Calculated properties

tetragonal LiMgPdSn intermetallic [P4₂22]; PBEsol; atomic volume: 17.0 Å³ per atom [expt.: LiMgPdSn (F-43m): volume 16.54 Å³/atom (diffraction)]
orthorhombic iridium vanadium oxide (IrVO₅) [Pnma]; r2SCAN+U; atomic volume: 15.3 Å³ per atom
rhombohedral magnesium telluride (Mg₃Te₄) [R3̄m]; r2SCAN+rVV10; atomic volume: 27.1 Å³ per atom
trigonal U₂PH₂S [P3̄m1]; r²SCAN; atomic volume: 15.9 Å³ per atom